Simulation summary

Calculations on YCo2Al2B [P4/mmm] with r²SCAN yield a volume per atom of 14.1 Å³/atom.
With EAM (force field), we obtain for MgPt₄Ni₂Pd₂ [Imm2] a volume per atom of 14.5 Å³/atom.
With r²SCAN+U, we obtain for double perovskite Sr₂NiUO₆ a volume per atom of 13.6 Å³/atom.
Calculations on Mn2Al2HfON4 [R3m] with r²SCAN yield a volume per atom of 11.6 Å³/atom.
With r²SCAN+U, we obtain for Tl₂Cu₃CrF₁₂ [C2/m] a volume per atom of 14.6 Å³/atom.
Calculations on Ba₂Ag₄Sn₃Bi [P4̄m2] with PET-OMAD-S (machine-learned potential) yield a volume per atom of 26.4 Å³/atom.
With r²SCAN, we obtain for CaCoC [P2₁/c] a volume per atom of 14.3 Å³/atom.
Calculations on Sr2Mg3Pd2 [C2/m] with r²SCAN yield a volume per atom of 25.2 Å³/atom.
With r²SCAN+rVV10, we obtain for Sc₄SiTe₃ [P2/c] a volume per atom of 24.1 Å³/atom.
Calculations on Ga₅AlP₂Sb₄ [C2] with GGA-PBEsol yield a volume per atom of 25.4 Å³/atom.
Calculations on Nb₂Mn [P4₂/mnm] with r²SCAN yield a volume per atom of 16.6 Å³/atom.
Calculations on SrSnZr2O6 [R3] (at 4 GPa) with SevenNet-l3i5 (machine-learned potential) yield a volume per atom of 14.6 Å³/atom.
With r²SCAN, we obtain for Pt₂BiSbAs₂ [P2₁] a volume per atom of 21.1 Å³/atom.
In the lab, NiSi2 (Fm-3m) shows a volume of 13.17 Å³/atom (diffraction). Calculations on fluorite-type nickel disilicide with LDA yield a volume per atom of 12.8 Å³/atom.
With r²SCAN, we obtain for CePtIn4 [Cmcm] a volume per atom of 23.8 Å³/atom.
Calculations on MoSi2O7 [P21] with r²SCAN+rVV10 yield a volume per atom of 12.7 Å³/atom.
With r²SCAN, we obtain for LuV₃₁C₃₁H [C2/m] a volume per atom of 9.0 Å³/atom.
Calculations on Sc₂ZrGa₉ [P4/mmm] with r²SCAN yield a volume per atom of 16.9 Å³/atom.
With r²SCAN, we obtain for V₆Ge₂B [P6̄2m] a volume per atom of 12.8 Å³/atom.
With r²SCAN, we obtain for MnNiAs2 [Pmn21] a volume per atom of 15.5 Å³/atom.
Calculations on In₈AlGaAs₁₀ [Cm] (under uniaxial strain of -2% in the [010] direction) with GGA-PBEsol yield a volume per atom of 26.9 Å³/atom.
Calculations on beta-Ge3N4 [P63/m] (at 15 GPa) with r²SCANh yield a volume per atom of 11.5 Å³/atom.
Calculations on Zr₄NiPd [P4/mcc] with r²SCAN yield a volume per atom of 19.3 Å³/atom.
Calculations on Zr₅O₂N₅ [C2/m] with r²SCAN yield a volume per atom of 12.0 Å³/atom.
With PET-OMAD-S (machine-learned potential), we obtain for Sc₆AlSnC₂ [Fm3̄m] a volume per atom of 17.9 Å³/atom.
Calculations on Ba₃Pt₄Zn₂In₂ [P3̄m1] with r²SCAN yield a volume per atom of 26.5 Å³/atom.
Calculations on caesium pentafluorotellurate(IV) [Pnma] with r²SCAN+rVV10 yield a volume per atom of 18.9 Å³/atom.
With LAK, we obtain for TiW₂Mn [P4/nmm] a volume per atom of 15.0 Å³/atom.
With GGA-PBEsol, we obtain for Sc₄AsS₄ [C2/m] (under uniaxial strain of +4.5% in the [100] direction) a volume per atom of 20.1 Å³/atom.
Calculations on a randomly mixed alloy of Sc₂S₀.₇₅Se₂.₂₅ [Fddd] with r²SCAN yield a volume per atom of 23.5 Å³/atom.
Calculations on lithium hexafluorostannate [P312] with MACE-MPA-0 (machine-learned potential) yield a volume per atom of 12.2 Å³/atom.
Experiment gives unstrained MgSiO3 (R-3) a volume of 8.75 Å³/atom (diffraction). Calculations on akimotoite (magnesium metasilicate) [R3̄] (under uniaxial strain of -0.75% in the [11̄00] direction) with PET-MAD-S 1.6 (machine-learned potential) yield a volume per atom of 8.7 Å³/atom.